Computed values

When β-Li3N is calculated with PBEsol, the calculated smallest direct gap is 2.130 eV.
When AuGa2 [Fm-3m] is calculated with r²SCAN, the total magnetic moment per atom is 0.00 μ_B/atom.
When rock-salt CaSe [Fm-3m] (uniaxial strain ε = +1.5% along [001]) is calculated with PBE, the reciprocal of the direction-averaged inverse hole effective mass is 0.405 m_0, the energy difference ΔE with respect to the unstrained lattice is 1.742 meV per atom and the uniaxial stress σ (positive in tension) is 1.340 GPa.
When YPO4 [I-42m] is calculated with r²SCAN, the V/N is 11.8 Å3/atom. Measurements on YPO4 (I41/amd) find a volume of 11.87 Å³/atom (diffraction).
When Nd2MnRu4C4 [Pbam] is calculated with PBE, the V/N is 12.6 Å3/atom.
We ran optB86b-vdW on Na2Ba2P [P-3m1] and found that its total magnetic moment per atom is 0.00 μ_B/atom.
When K4BeP2 [R-3m] is calculated with GW (G0W0 from r2SCAN), the calculated E_gap is 2.51 eV.
When CaAgSb [Pnma] is calculated with r2SCAN+rVV10, the total magnetic moment per atom is 0.00 μ_B/atom.